Crystal; Symmetry; lab value; Method; Vibrational free energy at 300 K by SCPH in a potential corrected to r2SCAN [meV per atom]; Volume at 300 K by SCPH in a potential corrected to r2SCAN [Å³ per atom]; Anharmonicity σ at 300 K by SCPH in a potential corrected to r2SCAN
BaCdPF; P4/nmm; -; self-consistent phonons (a learned potential corrected by r2SCAN, on DFT's structure as the potential relaxed it when warm); -30.0; 22.85; 0.27
rock-salt PbTe; Fm-3m; volume = 33.90 Å³/atom (diffraction); self-consistent phonons (a learned potential corrected by r2SCAN+rVV10, on DFT's structure as the potential relaxed it when warm); -90.7; 34.78; 0.34